Calculated properties

CoY2Te6 in Amm2 by r²SCAN+rVV10 → mean atomic volume 27.5 A^3/atom
WNa4O5 in P-1 by r²SCAN+rVV10 → mean atomic volume 11.7 A^3/atom
Tl4RbTe3 in P4/mmm by r²SCAN+rVV10 → mean atomic volume 37.7 A^3/atom
PdRb2P2 in Cmcm by r²SCAN+rVV10 → mean atomic volume 28.1 A^3/atom
In5CoTh in P4/mmm by DFT (r2SCAN) → mean atomic volume 23.3 A^3/atom
A15 RhNb3 by r²SCAN+SOC → mean atomic volume 17.1 A^3/atom; vs experiment: volume = 16.73 Å³/atom (diffraction)
alpha-titanium carbosilicide by DFT (r2SCAN) → mean atomic volume 12.0 A^3/atom; vs experiment: volume = 12.06 Å³/atom (diffraction)
magnesium telluride in F-43m by DFT (PBE) → mean atomic volume 34.5 A^3/atom; vs experiment: MgTe (P63mc): volume = 33.00 Å³/atom (diffraction)
B2 MgTb by DFT (PBE) → mean atomic volume 27.4 A^3/atom; vs experiment: volume = 27.35 Å³/atom (diffraction)
CaSeO4 in I41/a by DFT (PBEsol) → mean atomic volume 12.3 A^3/atom
Pd2SBr2 in I4_1/amd by rev-vdW-DF2 → mean atomic volume 29.1 A^3/atom
LiBGeSe4 in I-4 by DFT (PBEsol) → mean atomic volume 22.1 A^3/atom